First-principles data

Au4Ag4Pd3 (Immm) / DFT-r2SCAN / unscreened free-electron (Drude) plasma energy 6.54 eV / minimum unscreened plasma energy over polarizations 6.14 eV / −Re(ε)/Im(ε) at a wavelength of 633 nm 0.63 / total solar absorptance of an opaque surface 32 % / fraction of daylight transmitted by a 10-nm-thick film 34 % / width of the hyperbolic region 0.00 eV
Au4InBi (Cmcm) / DFT-r2SCAN / calculated band gap 0.0 eV
VMn3Se8 (R-3m) / r2SCAN+rVV10 / Mn 3d orbital occupancy per atom 5.3 / centre of gravity of the occupied Mn 3d states with respect to the Fermi energy -3.55 eV / V 3d orbital occupancy per atom 3.7 / centre of gravity of the occupied V 3d states with respect to the Fermi energy -2.12 eV / Se 4p orbital occupancy per atom 4.5 / centre of gravity of the occupied Se 4p states with respect to the Fermi energy -3.09 eV
Ce3Na5Se8 (R-3m) / r2SCAN+rVV10 / Ce 5d orbital occupancy per atom 2.0 / Ce 4f orbital occupancy per atom 1.0 / centre of gravity of the occupied Ce 4f states with respect to the Fermi energy -1.01 eV / Se 4p orbital occupancy per atom 4.7 / centre of gravity of the occupied Se 4p states with respect to the Fermi energy -2.04 eV
brannerite-type V2ZnO6, vanadium vacancy / r2SCAN with HSE06 band edges (remark: further charges may be stable) / (+1/0) level relative to the valence band maximum 1.22 eV / (+1/0) level's depth below the conduction band minimum 2.59 eV / (0/−1) level relative to the valence band maximum 1.47 eV / (0/−1) level's depth below the conduction band minimum 2.35 eV / (−1/−5) level relative to the valence band maximum 2.46 eV / (−1/−5) level's depth below the conduction band minimum 1.36 eV
CeCaK2F8 (I-4m2) / DFT-r2SCAN / V_zz(Ca) -0.161 ×10²¹ V/m² / EFG asymmetry parameter η at the Ca site 0.00 / magnitude of the Ca quadrupole coupling constant 0.158 MHz / highest nuclear quadrupole resonance frequency of calcium 0.034 MHz / V_zz(Ce) -1.00 ×10²¹ V/m² / EFG asymmetry parameter η at the Ce site 0.00
FeB2 (Pmmn) / HSEsol / calculated band gap 0.0 eV
RbMnBr3 (P63/mmc) / r2SCAN+U+rVV10 (remark: elastically unstable) / elastic modulus c11 37.7 GPa / elastic modulus c12 13.2 GPa / elastic modulus c13 7.5 GPa / elastic modulus c33 43.4 GPa / elastic modulus c44 -1.8 GPa
Cu2MgGeSe4 (I-42m) / evGW0@r2SCAN / calculated lowest direct bandgap 0.933 eV
AlWO4 (Cmmm), uniaxially strained by -0.75% along [010] / DFT-PBEsol / V/N 10 Å^3/atom; vs experiment: unstrained AlWO4 (C2/m): volume 9.78 Å³/atom (diffraction)
Mg2AlIn3Se8 (R-3m) / AK13 / relative permittivity ε_r (electronic contribution, averaged over directions) 5.764 / mean long-wavelength refractive index 2.401
RhIr9Nb2 (P4/mmm), Au substitutional on Ir (site 2 of 4), 11.1% Au doping / DFT-HSE06 / density of states within about 0.4 eV of the Fermi energy 0.614 states/eV per atom